First-principles data

| crystal | symmetry | case | experiment | functional | remark | result |
|---|---|---|---|---|---|---|
| Ba2LaUS6 | P21/c | - | - | r2SCAN+rVV10 | - | mean Bader charge (Ba) 1.53 e; mean Bader charge (La) 1.91 e; mean Bader charge (U) 2.20 e; mean Bader charge (S) -1.19 e |
| La2YInN | P4/mmm | - | - | r2SCAN+rVV10 | - | bulk modulus 78 GPa |
| Pm-3m NiAl(110) on R-3m KNdS2(10-14) | - | - | - | r2SCAN+rVV10 | - | shortest distance across 2.45 Å; interface dipole 1.63 eV |
| InAs/AlAs0.8125Sb0.1875 on InP(001) | - | - | - | HSE06 + SOC | - | electron barrier from the first layer into the second 0.831 eV; hole barrier from the first layer into the second 0.342 eV; theoretical first layer's gap 0.319 eV; theoretical second layer's gap 1.491 eV |
| tetragonal YHf$_2$NbO$_8$ | #82 | - | - | DFT (PBEsol) | - | lowest optical phonon at the zone centre (negative if imaginary) 95.36 cm⁻¹; mean electronic relative permittivity 5.191; long-wavelength refractive index (mean over directions) 2.278; birefringence (extraordinary less ordinary index) -0.068 |
| monoclinic DyMoO$_4$F | #14 | - | - | DFT (r2SCAN) | - | bulk modulus 94 GPa |
| Sr2LaWO6 | P-1 | - | - | r2SCAN+U | - | Neel temperature 13 K; mean field temperature 20 K; Curie Weiss temperature -8.7 K; magnon bandwidth 6.8 meV |
| Sc3In3Al2N8 | P2/m | -3% uniaxial strain along [010], other dimensions held | - | DFT (r2SCAN) | - | energy relative to the unstrained cell 13.82 meV/atom; uniaxial stress, positive in tension -13.76 GPa |
| BaRh3Zn2 | P6/mmm | - | - | DFT (r2SCAN) | - | field gradient Vzz (Zn) -7.89 ×10²¹ V/m²; field gradient's asymmetry (Zn) 0.00; quadrupole coupling size (Zn) 23.3 MHz; highest NQR line (Zn) 6.98 MHz |
| AgZnF$_3$ fluoroperovskite | - | using the KZnF$_3$ cell parameters | - | hybrid DFT (HSE06) | - | theoretical band gap 3.89 eV |
| cubic HfAuIn | #216 | - | - | r2SCAN shifted to the HSE06 gap | - | direct absorption at 589 nm 50 per μm; efficiency of an ideal solar cell 0.5 μm thick by direct absorption 11.6 % |
| cubic HfNiGe | #216 | at a temperature of 300 K | - | DFT (r2SCAN) | - | cubic forces at classical thermal displacements percent of harmonic 12; four phonon percent of heat carrying phonons scattering 3; tunnelling percent of conductivity 0.00 |
| tetragonal MgCoNi$_2$C | #123 | - | - | DFT (PBEsol) | - | elastic constant C33 434.9 GPa; elastic constant C44 82.32 GPa; Poisson's ratio (Hill average) 0.303; longitudinal speed of sound in a polycrystal 6.973 km/s; transverse speed of sound in a polycrystal 3.707 km/s; elastic Debye temperature 561.7 K |
| rutile VO2 | P42/mnm | (101) surface, 4.8 Å film | - | DFT (r2SCAN) | - | mean distance to the nearest neighbour 1.769 Å; distance between the film's outermost nuclei 3.800 Å; shortest distance between two atoms 1.764 Å |
| orthorhombic IrSi$_2$ | #58 | - | - | DFT (PBEsol) | - | lowest optical phonon at the zone centre (negative if imaginary) 51.66 cm⁻¹ |
| triclinic BaAg$_2$GeSeS$_3$ | #1 | - | - | r2SCAN+rVV10 | - | electron density of states mass 0.35 m_e; effective density of conduction states at 300 K 5.1e+18 per cm³; distance to the next conduction band 1.50 eV; hole mass 0.46 m_e; hole density of states mass 0.47 m_e; effective density of valence states at 300 K 8e+18 per cm³ |
| Ru3Al2Si | Cmmm | - | - | SevenNet-l3i5 (machine-learned potential) | - | formation energy -0.73 eV/atom |
| YCuAlGa | Cmc21 | - | - | MS-B86bl | - | density of states within about 0.2 eV of the Fermi level 0.418 states/eV per atom |
| Hf2Ga3 | Fdd2 | - | volume 17.53 Å³/atom (diffraction) | DFT (r2SCAN) | - | volume 17.4 Å³/atom |
| tetragonal CrMnPd$_6$ | #123 | - | - | PBEsol+SOC | - | net magnetic moment 0.83 μB/atom |
| monoclinic ZrTi$_2$SSe$_5$ | #8 | - | - | optB88-vdW | - | volume 23.3 Å³/atom |
| WN2 | P6422 | (11-20) surface, 12.6 Å film | - | hybrid DFT (HSE06) | doubtful: it includes the strain energy of another functional's geometry | surface energy 2.77 J/m2 |
| orthorhombic VCu | #57 | - | - | DFT (r2SCAN) | - | formation energy 0.01 eV/atom |
| monoclinic Y$_4$BiAsTe$_2$ | #10 | - | - | r2SCAN+rVV10 | - | electrons per atom (filled shells, Y 4d) 2.1; electrons per atom (filled shells, Bi 6s) 1.5; band centre from the Fermi level (filled shells, Bi 6s) -11.54 eV; electrons per atom (filled shells, Bi 6p) 3.8; band centre from the Fermi level (filled shells, Bi 6p) -2.93 eV; electrons per atom (filled shells, As 4s) 1.5 |